LaMg₅Ga₃ in Cmcm
functional: DFT-r2SCAN
unscreened plasma energy of free electrons: 3.40 eV
least unscreened plasma energy over polarisations: 2.79 eV
lowest plasmon: 12.15 eV
plasmonic quality −ε1/ε2 at 633 nm: 0.27
sunlight absorbed by an opaque piece: 35 %
daylight through a 10 nm film: 18 %

α-quartz SiO₂, C substitutional on O next to a Zr substitutional on Si
functional: PBE0
binding energy (positive if they attract) (C_O(0) + Zr_Si(0) → C_O–Zr_Si(0)): -0.53 eV

Ba3Ga2Ge4O14 in P321
functional: r2SCAN shifted to the HSE06 gap
refractive index at 589 nm (across c): 1.82
refractive index at 589 nm (along c): 1.84

VPtGa in Cmcm, -1.5% uniaxial strain along [010]
functional: DFT-HSE06
density of states within about 0.4 eV of the Fermi level: 0.287 states/eV per atom
largest spin moment on one atom: 2.227 μB
energy relative to the unstrained cell: 2.347 meV/atom
uniaxial stress, positive in tension: -3.450 GPa

SrGa₄O₇ in Pmn2₁
functional: r2SCAN shifted to the HSE06 gap
refractive index at long wavelengths: 1.73
electronic permittivity: 3.01
refractive index at 589 nm: 1.76
birefringence at long wavelengths: 0.022
birefringence at 589 nm: 0.022
Abbe number: 39

TbVO₄ in I4₁/amd
functional: DFT-r2SCAN
elastic constant C33: 328 GPa
elastic constant C44: 48.8 GPa
elastic constant C66: 16.8 GPa
measured: C66 = 13.1 GPa

Cs2LiPS4 in P-1
functional: r2SCAN with spin–orbit coupling
valence spin splitting: 0.00 meV
valence spin splitting coefficient α: 0.00 eV Å
conduction spin splitting: 0.00 meV
conduction spin splitting coefficient α: 0.00 eV Å

Hf₂Si/F-terminated diamond(111) Schottky junction
functional: DFT-r2SCAN
interface energy: -3.29 J/m²

amorphous Sb30Te70
functional: r2SCAN+rVV10
remark: a learned potential made the glass; this method failed its lab check; its conductivities tend to be low
Allen-Feldman thermal conductivity (100 K): 0.151 W/(m K)
Allen-Feldman thermal conductivity (150 K): 0.157 W/(m K)
Allen-Feldman thermal conductivity (200 K): 0.160 W/(m K)
Allen-Feldman thermal conductivity (250 K): 0.161 W/(m K)
Allen-Feldman thermal conductivity (400 K): 0.162 W/(m K)
Allen-Feldman thermal conductivity (500 K): 0.162 W/(m K)

W₅Si₃(110) [I4/mcm]/AlAsO₄(011̄2) [P3₁21] junction
functional: r2SCAN+rVV10
shortest distance across: 1.92 Å
interface dipole: -1.33 eV

Ba3SiS5 in Pnma, Ba migration by the vacancy mechanism, charge: 2, path: the easiest
functional: HSE06 on a learned potential's paths
migration barrier: 1.03 eV

CeV₃(BO₃)₄ in R32
functional: r2SCAN+U
largest spin moment within a sphere: 1.55 μB

CaSiF₆ in Fm3̄m
functional: DFT (LDA)
remark: without LO-TO splitting
highest zone-center phonon: 739 cm-1

Au₂MoO₄ in Fd3̄m
functional: DFT-PBEsol
volume: 14 Å³/atom

AgPO₃ in P2₁/c, Eu substitutional on Ag
functional: r2SCAN with HSE06 band edges
remark: further charges may be stable
unpaired electrons (charge +2): 6
unpaired electrons (charge +1): 7
unpaired electrons (charge 0): 8

C10H9ClN4OS in P-1
functional: r2SCAN+rVV10
electron effective mass: 16.00 m_e